Computed values

According to sX-LDA, neutral interstitial O in MgSn$_2$O$_3$ in No. 59 (supercell of 24 atoms) has a calculated largest E$_g$ near the Fermi energy of 1.713 eV and a calculated energy separation between the highest filled and lowest empty states of 1.713 eV.

At the hybrid DFT (HSE06) level, a substitutional F impurity at the O site in CsK$_4$CuO$_2$Se in No. 123 (sublattice concentration 1/8) shows a calculated largest E$_g$ near the Fermi energy of 1.940 eV, a calculated energy separation between the highest filled and lowest empty states of 0.000 eV, a total spin moment m$_s$ of the cell of 1 μ_B and a largest local magnetic moment (spin contribution) of 0.149 μ_B.

At the r²SCAN+D3(BJ) level, a substitutional Cr impurity at the Ga site (site 1 of 2) in ε-gallium monoselenide (sublattice concentration 1/16) (remark: doubtful: the moment doesn't fit the electron count, so bands are partly filled on this k-mesh) shows a calculated largest E$_g$ near the Fermi energy of 0.539 eV and a calculated energy separation between the highest filled and lowest empty states of 0.000 eV. Experimentally, undoped GaSe (P-6m2) has a band gap of 1.98 eV (modulated reflectance at room temperature).

At the DD-r²SCANH level, a neutral Pb-on-Sn antisite in CaPbSn2O6 in Amm2 (30-atom cell) shows a calculated largest E$_g$ near the Fermi energy of 3.685 eV and a calculated energy separation between the highest filled and lowest empty states of 3.685 eV.